Computed values

Formula & Space group & System & Theory & Remark & Result & lab value \\
\hline
monoclinic GeS$_{4}$Sr$_{2}$ & P2$_{1}$ & - & GGA-PBE & - & cell volume per atom 26.2 Å³/atom & - \\
NaMnFeF7 & Cc & - & r²SCAN+U & - & degree of spin polarisation of a current flowing in the best direction 0.0 %; largest altermagnetic band splitting 0.00 eV; average altermagnetic (AM) splitting of opposite-spin bands 0.000 eV; energy of the lowest non-altermagnetic order relative to the lowest altermagnetic order 0.0 meV per magnetic atom & - \\
LaNiAl4Ge2 & R-3m & - & r²SCAN & - & cell volume per atom 19.5 Å³/atom & - \\
rhombohedral BiFeO$_{6}$Sc$_{2}$ & R3 & neutral iron monovacancy (V$_{Fe}$), 40-atom cell & GGA-PBE & - & mean radial shift ⟨Δr⟩ of the defect's first neighbours (negative if inward) 0.332 angstrom; max. displacement of host atoms 0.362 angstrom & - \\
B2 OsTi & - & - & r²SCAN & - & calculated density 13.53 g cm⁻³; decomposition energy (negative if stable) -279 meV atom⁻¹; cohesive energy E$_{c}$ 7.17 eV per atom; density of states at the Fermi energy 0.17 per eV per atom & - \\
orthorhombic BBa$_{2}$InSe$_{5}$ & Pmc2$_{1}$ & - & GGA-PBE & - & formation energy from the elements -1.16 eV per atom & - \\
rhombohedral Cl$_{3}$GaPb & R3c & - & r²SCAN & - & electron effective mass m* 0.91 mₑ & - \\
cubic perovskite potassium tantalate & - & -2.4% biaxial strain in the (001) plane & GGA-PBEsol & - & lowest zone-center optical phonon frequency (negative if imaginary) -150.1 cm^-1 & - \\
monoclinic Hg$_{2}$PO$_{3}$F (mercury(I) monofluorophosphate) & Cm & - & vdW-DF3-opt2 & - & magnetization M 0.00 Bohr magnetons per atom & - \\
A15 SiTa$_{3}$ & - & - & GGA-PBEsol & - & cell volume per atom 16.3 Å³/atom & - \\
cubic Be$_{2}$Zn & Fd-3m & - & r²SCAN & - & formation energy from the elements 0.04 eV per atom & - \\
trigonal Br$_{2}$ClK$_{3}$ & P-3m1 & - & r²SCAN & - & magnetization M 0.00 Bohr magnetons per atom & - \\
CrLiO$_{6}$Si$_{2}$ pyroxene & C2/c & - & r²SCAN+U & - & theoretical minimum direct band gap 3.71 eV & - \\
Ag3W4O13 & I4/mmm & - & r²SCAN & - & formation energy from the elements -1.78 eV per atom & - \\
CFI-framework SiO$_{2}$ at 330 K and 3 bar & - & - & PBE-D3(BJ) & - & framework energy relative to the quartz phase 9.08 kJ/mol per T & - \\
tetragonal BaBrCrS$_{2}$ & P4/mmm & - & r²SCAN+rVV10 & - & formation energy from the elements -1.53 eV per atom & - \\
Sr3Mn2Ni4P6 & I4/mmm & - & r²SCAN & - & cell volume per atom 17.7 Å³/atom & - \\
hexagonal LiNbO$_{2}$ (lithium niobite) & P6$_{3}$/mmc & no spin & r²SCAN & - & bulk modulus B$_{0}$ 167 GPa & - \\
In & I4/mmm & +2.4% uniaxial strain along [100] & GGA-PBEsol & doubtful: the k-mesh, or the interpolation on it, may be too coarse & E$_{strain}$ -0.343 meV atom⁻¹; applied uniaxial stress (σ > 0 for tension) 0.259 GPa & - \\
orthorhombic Ca$_{3}$H$_{2}$Sn & Cmcm & - & HSE & - & cell volume per atom 22.1 Å³/atom & volume 21.93 Å³/atom (296 K, diffraction) \\
orthorhombic BrClHg & Pnma & - & DD-r²SCANH with spin-orbit coupling & - & offset of the lowest direct gap above the band gap computed with DD-r²SCANH 0.10 eV & - \\
Zr5C4O & C2/m & - & r²SCAN & - & calculated density 6.69 g cm⁻³; decomposition energy (negative if stable) 7 meV atom⁻¹; cohesive energy E$_{c}$ 7.61 eV per atom; density of states at the Fermi energy 0.24 per eV per atom & - \\
cubic IO$_{6}$Sb & Pn-3 & - & HSE & - & theoretical minimum direct band gap 2.83 eV & - \\
cubic CePt & Pm-3m & - & GGA-PBE & - & magnetization M 0.47 Bohr magnetons per atom & - \\